Computed values

Formula & Symmetry & Method & Remark & Result & expt. \\
\hline
Li₂ClF & #123 & PBEsol & - & highest zone-center phonon frequency of the computed cell 508.6 1/cm & - \\
w-BN & - & PBEsol & - & highest zone-center phonon frequency of the computed cell 1118 1/cm & - \\
Nb3Au5 & Im-3m & PET-OMAD-S (machine-learned potential) & - & highest zone-center phonon frequency of the computed cell 179.7 1/cm & - \\
ordered BeTe₀.₂₅Se₀.₇₅ & #215 & PBEsol & - & highest zone-center phonon frequency of the computed cell 615.9 1/cm; alloy formation enthalpy from the F4̄3m parent compounds BeTe and BeSe 29.53 meV atom⁻¹ & - \\
sodium lithium selenide NaLiSe & #216 & PBEsol & - & highest zone-center phonon frequency of the computed cell 334.5 1/cm; alloy formation enthalpy from the Fm3̄m parent compounds Li₂Se and Na₂Se 57.86 meV atom⁻¹ & - \\
ordered K₀.₂₅Na₀.₇₅F & #221 & PBEsol & - & highest zone-center phonon frequency of the computed cell 359.8 1/cm; alloy formation enthalpy from the Fm3̄m parent compounds NaF and KF 68.22 meV atom⁻¹ & - \\
rock salt PbSe & - & PBE & doubtful & highest zone-center phonon frequency of the computed cell 82.16 1/cm & - \\
fluorite CdF₂ & #225 & PBEsol & - & highest zone-center phonon frequency of the computed cell 395.5 1/cm; Poisson's ratio (Hill) 0.368; polycrystalline P-wave velocity 4.887 km s⁻¹; vt (polycrystal) 2.232 km s⁻¹; θD from elastic constants 317.8 K & Poisson's ratio 0.358 (fluorite, 295 K, Hill average of single-crystal constants, ultrasonic pulse), longitudinal speed of sound 4.838 km/s (fluorite, 295 K, Hill average of single-crystal constants, ultrasonic pulse), transverse speed of sound 2.26 km/s (fluorite, 295 K, Hill average of single-crystal constants, ultrasonic pulse), Debye temperature 322.7 K (fluorite, 295 K, from elastic constants, Hill average of single-crystal constants, ultrasonic pulse) \\
La4Bi3Sb & Pm-3m & PET-OMAD-S (machine-learned potential) & - & highest zone-center phonon frequency of the computed cell 97.92 1/cm; alloy formation enthalpy from the Fm3̄m parent compounds LaSb and LaBi -2.495 meV atom⁻¹ & - \\
ZB InAs & - & r²SCAN+D4 & - & highest zone-center phonon frequency of the computed cell 214.5 1/cm & - \\
Zn2TeS & P-4m2 & PBEsol & - & highest zone-center phonon frequency of the computed cell 272.6 1/cm; alloy formation enthalpy from the F4̄3m parent compounds ZnTe and ZnS 63.08 meV atom⁻¹ & - \\
zinc blende AlSb & - & PBEsol & - & highest zone-center phonon frequency of the computed cell 335.8 1/cm & - \\
hcp Mg & - & PBEsol & - & highest zone-center phonon frequency of the computed cell 257.2 1/cm & - \\
Ca2Ti3O8 & C2/m & PBEsol & - & highest zone-center phonon frequency of the computed cell 683.9 1/cm & - \\
Au & Fm-3m & PBEsol & - & highest zone-center phonon frequency of the computed cell 148.6 1/cm; Poisson's ratio (Hill) 0.435; polycrystalline P-wave velocity 3.272 km s⁻¹; vt (polycrystal) 1.109 km s⁻¹; θD from elastic constants 146.0 K & Poisson's ratio 0.44 (293 K), longitudinal speed of sound 3.24 km/s (polycrystal, 295 K), transverse speed of sound 1200 m/s (293 K, hard-drawn), Debye temperature 155 K (single crystal, from elastic constants, from literature single-crystal elastic constants) \\
rock-salt YSe & Fm-3m & PBEsol & - & highest zone-center phonon frequency of the computed cell 214.5 1/cm; Poisson's ratio (Hill) 0.325 & - \\
ordered Sr₀.₅Ca₀.₅Ga₄ & #65 & PET-OMAD-S (machine-learned potential) & - & highest zone-center phonon frequency of the computed cell 242.0 1/cm; alloy formation enthalpy from the I4/mmm parent compounds SrGa₄ and CaGa₄ 1.080 meV atom⁻¹ & - \\
NaCl-type BiY & - & PBE & - & highest zone-center phonon frequency of the computed cell 142.7 1/cm & - \\